Calculated properties

Crystal & Symmetry & Method & Calculated E$_{gap}$ [eV] & experimental value \\
\hline
CuTaO3 & C2/m & r2SCANh & 2.60 & CuTaO3 (R-3c): band gap 2.23 eV (powder, diffuse reflectance) \\
K$_{8}$P$_{2}$Po & #71 & HSE06 & 1.04 & - \\